Computed values

PET-OMAD-S (machine-learned potential) gives B₆Sb₅As [Cm, no. 8] an average linear CTE at room temperature of 4.428 10⁻⁶/K, a Grüneisen parameter at room temperature of 0.765, a heat capacity at room temperature under constant pressure of 224.9 J/(mol K) and an entropy at 298.15 K of 251.2 J/(mol K).
PBEsol, harmonic, at constant volume predicts that SrB₂O₄ [C2, no. 5] has a constant-volume heat capacity at 298 K (PBEsol, harmonic approximation) of 106.4 J/(mol K).
r2SCAN, harmonic, at constant volume predicts that Li₃FeMoO₅ (lithium iron molybdenum oxide) [P-1, no. 2] has a harmonic heat capacity at 298 K by r2SCAN of 193 J/(mol K).
PBEsol, harmonic gives hexagonal antiperovskite Ba₃SbN an upper bound over lower bound of the lowest phononic bandgap from DFT-PBEsol (taken as 1 without a gap) of 1.29, an E_ZPE from PBEsol phonons of 22.8 meV/atom, a harmonic lattice entropy at 298 K from PBEsol phonons of 226.5 J/(mol K) and a constant-volume heat capacity at 298 K (PBEsol, harmonic approximation) of 119.5 J/(mol K).
a learned potential, quasi-harmonic to first order, at constant pressure, on a structure that the potential relaxed and DFT didn't predicts that Pd₅TlP₃ (palladium thallium phosphide) [Cmcm, no. 63] has a heat capacity at constant pressure at 300 K by a learned potential of 215.1 J/(mol K).
r2SCAN, harmonic predicts that LaAs₂ (lanthanum arsenide) [P-1, no. 2] has a r2SCAN first phonon gap ω_top/ω_bottom (no gap = 1) of 1.18, a phonon zero-point energy computed with the r2SCAN functional of 24.2 meV/atom and a S_vib(298 K, r2SCAN) of 117.0 J/(mol K).
a learned potential, harmonic, at constant volume, on a structure that the potential relaxed and DFT didn't predicts that LaRh₂Sb₂ (lanthanum rhodium antimonide) [P4/nmm, no. 129] (element: La) has a harmonic vibrational heat capacity at T = 298 K using a machine-learning force field (MLFF) of 119.5 J/(mol K).
PBEsol gives Al₄As₃Sb [P3m1, no. 156] an entropy at 298.15 K of 236.72 J/(mol K).
Experiment gives InI (Cmcm) a linear thermal expansion coefficient of 21 10⁻⁶/K (along b, 295 K, room-temperature value quoted from Sidorov et al.), a heat capacity of 12.394 cal/(mol K) (298 K) and a standard entropy of 124 J/(mol K). PBEsol predicts that InI (indium iodide) [Cmcm, no. 63] has a lowest Γ-point phonon frequency excluding acoustic modes (imaginary reported as negative) of 22.64 1/cm, an average linear CTE at room temperature of 40.20 10⁻⁶/K, a Grüneisen parameter at room temperature of 2.127, a heat capacity at room temperature under constant pressure of 53.34 J/(mol K) and an entropy at 298.15 K of 117.18 J/(mol K).
r2SCAN+rVV10, harmonic, at constant volume predicts that NaSn2(AsO4)3 [R-3] (element: Sn) has a harmonic heat capacity at 298 K by r2SCAN of 326 J/(mol K).
As measured, CdCO3 (R-3c) has a linear thermal expansion coefficient of 19 10⁻⁶/K (along c), a heat capacity of 82 J/(mol K) (298 K) and a standard entropy of 105.4 J/(mol K) (298 K). PET-OMAD-S (machine-learned potential) predicts that otavite (CdCO3) [R-3c] has an average linear CTE at room temperature of 10.24 10⁻⁶/K, a Grüneisen parameter at room temperature of 1.208, a heat capacity at room temperature under constant pressure of 82.25 J/(mol K) and an entropy at 298.15 K of 97.95 J/(mol K).
PET-OMAD-S (machine-learned potential) gives HfTiH₄ (hafnium titanium hydride) [P4/mmm, no. 123] (remark: doubtful: it relaxed to a cell whose proportions differ from the given one's by over 8%) an average linear CTE at room temperature of 4.739 10⁻⁶/K, a Grüneisen parameter at room temperature of 1.013, a heat capacity at room temperature under constant pressure of 56.538 J/(mol K) and an entropy at 298.15 K of 71.10 J/(mol K).
Measurements on FeSi (P213) at ambient pressure find a linear thermal expansion coefficient of 15.7 10⁻⁶/K (polycrystal, 273 K, dilatometry), a heat capacity of 11.4 cal/(mol K) (298 K) and a standard entropy of 11 cal/(mol K) (298 K). PET-OMAD-S (machine-learned potential) predicts that epsilon-FeSi [P213] (at 16 GPa) has a lowest Γ-point phonon frequency excluding acoustic modes (imaginary reported as negative) of 218.3 1/cm, an average linear CTE at room temperature of 6.466 10⁻⁶/K, a Grüneisen parameter at room temperature of 1.719, a heat capacity at room temperature under constant pressure of 40.78 J/(mol K) and an entropy at 298.15 K of 35.34 J/(mol K).
Experiment gives AlKSiO4 (kaliophilite) a standard entropy of 130 J/(mol K) (298 K). a learned potential, harmonic, on a structure that the potential relaxed and DFT didn't gives AlKSiO₄ [I-4, no. 82] an edge ratio ν_high/ν_low of the lowest-lying vibrational band gap predicted by an ML potential (1 for a gapless spectrum) of 1.02, a zero-point energy from a machine-learned potential of 86.2 meV/atom and a vibrational entropy at 298 K from a machine-learning potential of 130.9 J/(mol K).
PBEsol, harmonic, at constant volume gives PtBeSi3 [P3m1] a constant-volume heat capacity at 298 K (PBEsol, harmonic approximation) of 104.5 J/(mol K).
PET-MAD, harmonic (on a structure that the potential relaxed and DFT didn't) predicts that LiCu₂TaSe₄ (lithium copper tantalum selenide) [I-42m, no. 121] (element: Li) has an edge ratio ν_high/ν_low of the lowest-lying vibrational band gap predicted by an ML potential (1 for a gapless spectrum) of 1.43, a zero-point energy from a machine-learned potential of 30.9 meV/atom, a vibrational entropy at 298 K from a machine-learning potential of 291.2 J/(mol K), a harmonic vibrational heat capacity at T = 298 K using a machine-learning force field (MLFF) of 186.4 J/(mol K), a Li-projected average phonon frequency ⟨ω⟩ (ML potential) of 323 1/cm and an rms displacement of Li along one axis at 298 K from a machine-learned potential of 0.192 angstrom.
PET-OMAD, harmonic (on a structure that the potential relaxed and DFT didn't) predicts that ScMoC₂ (scandium molybdenum carbide) [P6₃/mmc, no. 194] has an edge ratio ν_high/ν_low of the lowest-lying vibrational band gap predicted by an ML potential (1 for a gapless spectrum) of 1.32, a zero-point energy from a machine-learned potential of 78.6 meV/atom, a vibrational entropy at 298 K from a machine-learning potential of 56.4 J/(mol K) and a harmonic vibrational heat capacity at T = 298 K using a machine-learning force field (MLFF) of 70.4 J/(mol K).
PBEsol predicts that the Ti-W compound TiW₂ [I4/mmm, no. 139] has a lowest Γ-point phonon frequency excluding acoustic modes (imaginary reported as negative) of 157.7 1/cm, an average linear CTE at room temperature of 5.717 10⁻⁶/K, a Grüneisen parameter at room temperature of 1.538, a heat capacity at room temperature under constant pressure of 72.45 J/(mol K) and an entropy at 298.15 K of 95.43 J/(mol K).
r2SCAN, quasi-harmonic to first order, at constant pressure, with the electrons' part, if any predicts that TmPt₂B (thulium platinum boride) [P6₂22, no. 180] has a CP (r²SCAN, T = 300 K) of 88.8 J/(mol K).
a learned potential, harmonic, at constant volume, on a structure that the potential relaxed and DFT didn't gives the Li-Zr-Rh-In compound LiZr₂RhIn₂ [P4/mmm, no. 123] a harmonic vibrational heat capacity at T = 298 K using a machine-learning force field (MLFF) of 140.4 J/(mol K).
a learned potential, harmonic, on a structure that the potential relaxed and DFT didn't gives KNaSn2O3 [R32] an edge ratio ν_high/ν_low of the lowest-lying vibrational band gap predicted by an ML potential (1 for a gapless spectrum) of 1.43, a zero-point energy from a machine-learned potential of 45.1 meV/atom and a vibrational entropy at 298 K from a machine-learning potential of 206.5 J/(mol K).
Measurements on LaAgSb2 (P4/nmm) find a linear thermal expansion coefficient of 15 10⁻⁶/K (single crystal, 300 K, capacitive dilatometry of Bud'ko et al.). PBEsol gives LaAgSb₂ (lanthanum silver antimonide) [P4/nmm, no. 129] a lowest Γ-point phonon frequency excluding acoustic modes (imaginary reported as negative) of 54.30 1/cm, an average linear CTE at room temperature of 13.65 10⁻⁶/K, a Grüneisen parameter at room temperature of 1.765, a heat capacity at room temperature under constant pressure of 100.40 J/(mol K) and an entropy at 298.15 K of 176.52 J/(mol K).
When Ge (Fd-3m) at ambient pressure is measured, the Grüneisen parameter is 0.72 (at normal volume (V/V0 = 1)). When Ge (diamond cubic, Fd-3m) at ambient pressure is measured, the heat capacity is 22.2 J/(mol K) (293 K). When Ge (diamond, Fd-3m) at ambient pressure is measured, the linear thermal expansion coefficient is 5.8 10⁻⁶/K and the standard entropy is 31.11 J/(mol K) (298 K). PBEsol gives diamond-cubic Ge [Fd-3m] (at 3 GPa) an average linear CTE at room temperature of 4.555 10⁻⁶/K, a Grüneisen parameter at room temperature of 0.641, a heat capacity at room temperature under constant pressure of 23.02 J/(mol K) and an entropy at 298.15 K of 31.74 J/(mol K).
PBEsol, harmonic predicts that SrNi2P4 [I4/mmm] (element: Sr) has an upper bound over lower bound of the lowest phononic bandgap from DFT-PBEsol (taken as 1 without a gap) of 1.1, an E_ZPE from PBEsol phonons of 46.6 meV/atom, a harmonic lattice entropy at 298 K from PBEsol phonons of 184.1 J/(mol K), a constant-volume heat capacity at 298 K (PBEsol, harmonic approximation) of 151.2 J/(mol K), a PBEsol strontium phonon band center of 94 1/cm and a single-axis r.m.s. vibration amplitude of strontium at 298 K calculated with the PBEsol functional of 0.122 angstrom.
When BaNiS2 (P4/nmm) is measured, the Sommerfeld coefficient is 2.148 mJ/(mol K²) (below 8 K, by relaxation calorimetry, on single crystals). PBEsol+DMFT at 600 K with a fixed double counting, paramagnetic gives BaNiS₂ (barium nickel sulfide) [P4/nmm, no. 129] a band gap of the paramagnetic state from DMFT of 0.0 eV, a DMFT mass enhancement 1/Z of 1.6, a DMFT electronic specific heat coefficient per formula unit of 7.7 mJ/(mol K²), a maximum DMFT instantaneous local moment √⟨m_z²⟩ of 1.11 μB and a maximum persistent local moment μ_loc (one Cartesian component, paramagnetic DMFT) of 0.3 μB.
When NaBF4 (Cmcm) is measured, the standard entropy is 145.3 J/(mol K) (298.15 K, evaluated compilation). a learned potential, harmonic, on a structure that the potential relaxed and DFT didn't predicts that NaBF4 [Pmn21] has an edge ratio ν_high/ν_low of the lowest-lying vibrational band gap predicted by an ML potential (1 for a gapless spectrum) of 1.09, a zero-point energy from a machine-learned potential of 78.2 meV/atom and a vibrational entropy at 298 K from a machine-learning potential of 145.2 J/(mol K).
PBEsol, harmonic, at constant volume predicts that Sc2CSb [P63/mmc] has a constant-volume heat capacity at 298 K (PBEsol, harmonic approximation) of 84.8 J/(mol K).
When NaSn2As2 (R-3m) is measured, the Sommerfeld coefficient is 3.97 mJ/(mol K²) (by relaxation calorimetry, on single crystals). PBEsol with the coupling to phonons gives NaSn₂As₂ (sodium tin arsenide) [R-3m, no. 166] a linear specific heat coefficient of 6.76 mJ/(mol K²).
PET-MAD, harmonic, on a structure that the potential relaxed and DFT didn't gives Th₃Pt₃Sb₄ (thorium platinum antimonide) [I-43d, no. 220] an edge ratio ν_high/ν_low of the lowest-lying vibrational band gap predicted by an ML potential (1 for a gapless spectrum) of 1.09, a zero-point energy from a machine-learned potential of 20.5 meV/atom and a vibrational entropy at 298 K from a machine-learning potential of 426 J/(mol K).
In experiments on FeS2 (Pa-3) at ambient pressure, the linear thermal expansion coefficient is 9.25 10⁻⁶/K (283 to 338 K, precision X-ray powder diffraction) and the standard entropy is 52.93 J/(mol K) (298 K). In experiments on FeS2 (pyrite, Pa-3) at ambient pressure, the Grüneisen parameter is 1.47 and the heat capacity is 65.31 J/(mol K) (273 to 373 K, mean over 0-100 C). PBEsol gives pyrite FeS₂ (at 5 GPa) a lowest Γ-point phonon frequency excluding acoustic modes (imaginary reported as negative) of 228.4 1/cm, an average linear CTE at room temperature of 6.211 10⁻⁶/K, a Grüneisen parameter at room temperature of 1.444, a heat capacity at room temperature under constant pressure of 59.64 J/(mol K) and an entropy at 298.15 K of 47.49 J/(mol K).
PBEsol, harmonic predicts that KCuS (potassium copper sulfide) [Pnma, no. 62] has an upper bound over lower bound of the lowest phononic bandgap from DFT-PBEsol (taken as 1 without a gap) of 1.41, an E_ZPE from PBEsol phonons of 29.5 meV/atom and a harmonic lattice entropy at 298 K from PBEsol phonons of 116.4 J/(mol K).
a learned potential, harmonic, at constant volume, on a structure that the potential relaxed and DFT didn't predicts that the La-Cu compound La₂Cu [C2/m, no. 12] has a harmonic vibrational heat capacity at T = 298 K using a machine-learning force field (MLFF) of 73.5 J/(mol K).